Experiments find that CrN (Fm-3m, 8 atoms per cell, powder, 295 K, X-ray diffraction) has a volume of the unit cell of 71.54 Å³.